Calculated properties

When orthorhombic ordered Ga$_{0.5}$Al$_{0.5}$N in #26 is calculated with DFT-HSE06, the calculated band gap is 4.4 eV. We ran DFT-HSE06 on orthorhombic Pd$_3$Nb$_2$Se$_8$ in #55 and found that its calculated band gap is 1.0 eV. When TeI4 in I41/amd (+1.5% uniaxial strain along [001]) is calculated with rev-vdW-DF2, the calculated band gap is 1.4 eV. When tetragonal GaK$_4$Br$_5$ in #79 ((001) in-plane biaxial strain of +2%) is calculated with MN12-SX, the calculated band gap is 4.2 eV. We ran DFT-PBEsol on tetragonal Ba$_2$OTe in #129 (keeping the Sr$_2$OTe lattice) (remark: doubtful: two programs disagree under PBEsol) and found that its calculated band gap is 1.2 eV. As measured, unstrained Ba2OTe (P4/nmm) has an optical gap of 3.0 eV (approximate value). We ran DFT (LDA) on monoclinic ordered Si$_{0.5}$Ge$_{0.125}$Sn$_{0.375}$ in #3 (+2.4% [001] uniaxial strain) and found that its calculated band gap is 0.0 eV. When rhombohedral Ta$_4$Sr$_3$O$_{12}$F$_2$ in #166 is calculated with DFT-r2SCAN, the calculated band gap is 3.9 eV. We ran DFT-HSE06 on tetragonal Rh$_2$LaBaGe$_2$ in #99 (remark: doubtful: it relaxed to a cell whose proportions differ from the given one's by over 8%) and found that its calculated band gap is 0.0 eV. We ran r2SCAN+U on triclinic Ti$_2$VO$_7$P in #1 and found that its calculated band gap is 1.2 eV. We ran DFT-r2SCAN on the (110) surface of IrNiGe2 in Pmc21 (9.1 Å film) and found that its calculated band gap is 0.0 eV. We ran DFT (LDA) on orthorhombic AlGa$_3$SbAs$_3$ in #25 and found that its calculated band gap is 0.4 eV. When cubic Sn$_3$Ca in #221 is calculated with DFT-r2SCAN, the calculated band gap is 0.0 eV. When LaHfTaN3 in P21/m, No. 11 is calculated with DFT-HSE06, the calculated band gap is 0.0 eV. When monoclinic GaFe$_4$V in #12 is calculated with DFT-r2SCAN, the calculated band gap is 0.0 eV. When Cd3Hg2Te5 in I-4m2 is calculated with DFT-PBEsol, the calculated band gap is 0.0 eV. When tetragonal ZrO$_2$ (+4.5% shear deformation between [100] and [001]) is calculated with DFT-r2SCAN, the calculated band gap is 4.6 eV. Experiment gives unstrained ZrO2 (tetragonal, P42/nmc) a band gap of 5.8 eV. When NaTl3Zn2F8 in P-3m1 is calculated with DFT-HSE06, the calculated band gap is 5.1 eV. We ran DFT-HSE06 on Mg2ZnAs2 in P3m1 and found that its calculated band gap is 1.1 eV. We ran DD-r2SCANH with spin-orbit coupling on ZnAlON in Pmc21 and found that its calculated band gap is 4.4 eV. When rhombohedral ordered Ga$_{1.5}$Al$_{0.5}$O$_3$ in #148 is calculated with PBE0, the calculated band gap is 5.6 eV. When Ga1.5Al0.5O3 (alloy, monoclinic beta, C2/m) is measured, the band gap is 5.15 eV (film, XPS energy loss onset). We ran DFT-HSE06 on Cd2BO3F in R-3c and found that its calculated band gap is 3.8 eV. When Ti2Pd2InSb in I-42d is calculated with DFT-HSE06, the calculated band gap is 0.7 eV. When monoclinic Nb$_3$Si$_2$S$_6$F$_6$ in #8 is calculated with vdW-DF3-opt2, the calculated band gap is 0.0 eV. When monoclinic Cr$_2$V in #11 is calculated with DFT (LDA), the calculated band gap is 0.0 eV.